Simulation summary

Zn4MnTe4Se in I-4
functional: r2SCAN+rVV10
heat of formation: -0.6 eV atom⁻¹

BaY2ZnS5 in I4/mcm
functional: r²SCAN
heat of formation: -2.1 eV atom⁻¹

W2Si in P-3m1
functional: r²SCAN
heat of formation: 0.2 eV atom⁻¹

InSnAsSe in R3m
functional: HSE06+D3
heat of formation: -0.3 eV atom⁻¹

Li3Ni3MnO8 in P-1
functional: r2SCAN+U
heat of formation: -1.6 eV atom⁻¹

Y2Ti4Ga3C3 in C2/c
functional: r²SCAN
heat of formation: -0.8 eV atom⁻¹

RbRh(SeO4)2 in R-3
functional: r²SCAN
heat of formation: -1.0 eV atom⁻¹

CaRh2Ge2 in P4/nmm
functional: GGA-PBEsol
heat of formation: -0.8 eV atom⁻¹

CsRb2InCl6 in P21/c
functional: r2SCAN+rVV10
heat of formation: -2.0 eV atom⁻¹

LaCuAl6 in P4/mmm
functional: r²SCAN
heat of formation: -0.3 eV atom⁻¹

Cu3Te2 in P-3m1
functional: PBEsol+D3(BJ)
heat of formation: 0.1 eV atom⁻¹

Ca2NiAu3Ga4 in P-4m2
functional: r²SCAN
heat of formation: -0.6 eV atom⁻¹

AuGaSTe in Cc
functional: LAK
remark: doubtful: it includes the strain energy of another functional's geometry
heat of formation: -0.5 eV atom⁻¹

LuScTa2O8 in C2
functional: r²SCAN
heat of formation: -3.5 eV atom⁻¹

Rb4ZrO4 in P-1
functional: r²SCAN
heat of formation: -2.2 eV atom⁻¹

Li3TaSeS3 in R3m
functional: r2SCAN+rVV10
heat of formation: -1.3 eV atom⁻¹

La7In in Fm-3m
functional: PET-MAD-S 1.6 (machine-learned potential)
heat of formation: -0.2 eV atom⁻¹

K2UOs3O12 in C2
functional: r²SCAN
heat of formation: -1.8 eV atom⁻¹

ordered Cs0.5Rb0.5BrF2 in R-3m
functional: LDA
remark: doubtful: it relaxed to a cell whose proportions differ from the given one's by over 8%
heat of formation: -2.3 eV atom⁻¹

CaIn2Ge2 in P-3m1
functional: r²SCAN
heat of formation: -0.4 eV atom⁻¹

AgIn12Bi3 in P4/mmm
functional: r²SCAN
heat of formation: 0.0 eV atom⁻¹

La3Se2SF3 in R32
functional: GGA-PBEsol
heat of formation: -3.0 eV atom⁻¹

CsYZnBr6 in P312
functional: r2SCAN+rVV10
heat of formation: -1.7 eV atom⁻¹

AgSbS in Pnma
functional: r2SCAN+rVV10
heat of formation: -0.1 eV atom⁻¹

TaMoCo in I4mm
functional: r2SCAN-L
remark: doubtful: it includes the strain energy of another functional's geometry
heat of formation: 0.1 eV atom⁻¹

cesium lanthanum double tungstate (CsLaW2O8) in C2/c
functional: HSE
heat of formation: -2.6 eV atom⁻¹

ZrCu2Al in P63/mmc
functional: GGA-PBEsol
heat of formation: -0.4 eV atom⁻¹

ordered InAs0.8Sb0.2 in R3m
functional: HSE
heat of formation: -0.3 eV atom⁻¹

L12 yttrium trialuminide
functional: r²SCAN
heat of formation: -0.4 eV atom⁻¹
measured: YAl3 (P63/mmc): formation enthalpy -185.6 kJ/mol (Calvet calorimetry)

Ru2Rh3 in C2/m
functional: r²SCAN
heat of formation: 0.0 eV atom⁻¹

RbAuUTeSe2 in Cmcm
functional: r2SCAN+rVV10
heat of formation: -1.1 eV atom⁻¹

K3CuS2 in R-3c
functional: r2SCAN+rVV10
heat of formation: -1.1 eV atom⁻¹